First-principles data

η-UO3
functional: DFT (r2SCAN)
Cv (T = 50 K): 15.6 J/(mol K)
Cv (T = 100 K): 38.0 J/(mol K)
Cv (T = 200 K): 65.6 J/(mol K)
Cv (T = 298 K): 78.8 J/(mol K)
Cv (T = 600 K): 93.2 J/(mol K)
Cv (T = 1000 K): 97.2 J/(mol K)
expt.: UO3 (Fddd): heat capacity = 81.68 J/(mol K) (298.15 K, calorimetry)